First-principles data

crystal	space group	system	experiment	functional	remark	result
chalcopyrite CuGaTe2	I-42d	point defect Cr_Ga, on 1 of 10 sublattice sites	undoped CuGaTe2 (chalcopyrite, I-42d): band gap = 1.18 eV	HSE06 hybrid DFT	doubtful: the k-mesh, or the interpolation on it, may be too coarse	calculated max. energy gap near EF 0.687 eV
LiGeB6	Cmce	-	-	r2SCAN+rVV10	-	formation energy -0.19 eV atom⁻¹
SiO2(100) (I-42d) on tetragonal InGaAs2(100) [zincblende (110)]	-	-	-	r2SCAN+rVV10 with HSE06 band edges	-	hole barrier from SiO2 into InGaAs2 -4.35 eV; electron barrier from InGaAs2 into SiO2 2.92 eV
RbBrF2	R-3m	-	-	DFT (PBEsol)	-	formation energy -1.84 eV atom⁻¹
Pt4Pd4MgCd	C2/m	-	-	DFT-LDA	doubtful: it includes the strain energy of another functional's geometry	formation energy -0.25 eV atom⁻¹
Ti3Al	P63/mmc	(10-10) surface, 19.7 Å film	-	r2SCAN meta-GGA	-	specific surface energy 2.24 J m-2
SrPd2Ga3	Cmcm	-	-	r2SCAN meta-GGA	-	worst-axis ρ0λ 20.2 ×10⁻¹⁶ Ω m²
Y4Mg3Ru2	P2/m	-	-	r2SCAN meta-GGA	-	volume-normalised absorption cross-section of a small spherical particle in water over 400–700 nm 20 μm²/μm³; volume-normalised absorption cross-section of a small spherical particle in water over 700–1350 nm 5.8 μm²/μm³
SrPtSb	P-6m2	-	-	r2SCAN meta-GGA	-	SC transition temperature (mu star = 0.10) 1.3 K; SC transition temperature (mu star = 0.16) 0.42 K
Mg2Si2AsP3	C2	self-trapped electron	-	r2SCAN meta-GGA	no self-trapped carrier was found	energy gain of the trapped state over the delocalized state 0.00 eV
BaAg5In2	Immm	-	-	r2SCAN meta-GGA	-	V/N 23.8 A^3/atom
orthorhombic YCrO3	-	-	-	r2SCAN+U	-	magnetic moment per atom 0.00 Bohr magnetons per atom
FeHfSbO6	P42nm	-	-	r2SCAN+U	-	separation of the two highest valence bands in the VBM spin channel 0.26 eV
tetradymite-type Sb2SeTe2	-	at 1 GPa	Sb2SeTe2 (R-3m) at ambient pressure: band gap = 0.34 eV (296 K, optical transmission)	HSE06+D3(BJ)	doubtful: the gap is so narrow that the bands may be crossed or inverted	calculated band-gap energy 0.08 eV
amorphous ZrHfLaOx (Zr:Hf:La = 41:37:22)	-	-	-	r2SCAN+rVV10	a learned potential made the glass	harmonic cV at 500 K 0.396 kJ/(kg K); harmonic cV at 600 K 0.408 kJ/(kg K)
Ba3AlP3	Cmce	-	-	r2SCAN meta-GGA	-	incompressibility 43 GPa